According to r²SCAN, scandium dioxide (010) [C2/m] (t<sub>film</sub> = 10.1 Å) has a specific surface energy of 1.56 J/m². According to r2SCAN+rVV10, fcc Pt(110) on rhombohedral CuAlO<sub>2</sub>(01-12) (remark: this method failed a lab check: work of separation) has a work of separation of 1.57 J/m². At the r²SCAN level, Ba<sub>7</sub>TiN<sub>6</sub> [Pbcn] shows a 5p-projected electron count per Ba site in the occupied bands of 5.9, an occupied Ba 5p band centre relative to the VBM of -12.62 eV, a 3d-projected electron count per Ti site in the occupied bands of 2.5, an occupied Ti 3d band centre relative to the VBM of -1.59 eV, a 2p-projected electron count per N site in the occupied bands of 4.6 and an occupied N 2p band centre relative to the VBM of -1.03 eV. According to r2SCAN+rVV10, Cs<sub>2</sub>KNp<sub>2</sub>S<sub>7</sub> [I4/mmm] has a bandgap calculated with spin–orbit coupling (SOC) of 0.00 eV. According to r²SCAN, KTl2ReF8 [P2/m] has an absolute local spin moment on Re including SOC of 0.87 μ_B. According to r2SCAN+U and HSE06, Na2Mn(SO4)2·2H2O [P21/c] has an electronic dielectric constant of 2.39, an ε<sub>0</sub> − ε<sub>∞</sub> of 5.15, an index of refraction (n) of 1.55, a birefringence of 0.025, a normal-incidence reflectivity from ε<sub>∞</sub> of 0.046 and an α<sub>el</sub> of 14.9 Å³ per formula unit. Experiment gives it a refractive index of 1.545 (at 589 nm, middle principal value). At the HSE level, La<sub>2</sub>B<sub>2</sub>C<sub>3</sub> [C2/m] shows a calculated direct band gap of 0.27 eV, a bandgap calculated with spin–orbit coupling (SOC) of 0.27 eV and a calculated lowest direct bandgap including spin-orbit interaction of 0.27 eV. According to r²SCAN, TlC<sub>3</sub>ON<sub>3</sub> [C2/c] has a V/N of 16.0 Å³ per atom. In the lab, it shows a volume of 16.21 Å³/atom (293 K, diffraction).